Calculated properties

compound & space group & theory & volume [Å³/atom] & measured \\
\hline
ZrTi2Ni3PdAs4 & Pm & r²SCAN & 15.7 & - \\
Ag2HgSiS4 & Pmn21 & GGA-PBEsol & 21.7 & - \\
SrCaSn2Te4 & P2/m & HSE & 34.0 & - \\
Zn2TiPbO6 & R3 & r²SCAN & 11.2 & - \\
C36H42O2 & P-1 & r²SCAN+rVV10 & 7.9 & - \\
Li6AsO5I & F-43m & vdW-DF2 & 12.8 & - \\
CaEuV2O6 & Pmn21 & r²SCAN+U & 11.1 & - \\
ZrCrMn & Pm & r²SCAN & 16.6 & - \\
LaPdGeO & P4/nmm & r²SCAN & 18.1 & - \\
Sm2Se2S & Pnma & r²SCAN+rVV10 & 24.4 & - \\
double perovskite Ca2AlNbO6 & - & r²SCAN+rVV10 & 11.0 & - \\
inverse Heusler Mn2NiGa & F-43m & PET-OMat-S (machine-learned potential) & 12.2 & - \\
HfMoN2 & Pmmn & GGA-PBEsol & 10.6 & - \\
KScVCl6 & P-31c & r²SCAN+U+rVV10 & 27.1 & - \\
Sc4SiSe3 & P2/c & r²SCAN & 20.5 & - \\
MoMnAs & P4/nmm & GGA-PBEsol & 15.0 & - \\
C21H16FN & P-1 & r²SCAN+rVV10 & 9.3 & - \\
NbCoB2 & Pnma & GGA-PBEsol & 9.4 & volume 9.72 Å³/atom (diffraction) \\
B4N2PAs & Pmm2 & DFT-LDA & 8.9 & - \\
AgAl3As2Se2 & P-4m2 & r²SCAN & 23.8 & - \\
ZrTiPd14 & P4/mmm & r²SCAN & 15.2 & - \\
CsLiSn2 & R-3m & r²SCAN+rVV10 & 34.6 & - \\
PdOsS3 & P-1 & r²SCAN+rVV10 & 16.1 & - \\
K2NaLiTe2 & P-4m2 & DFT-LDA & 29.9 & - \\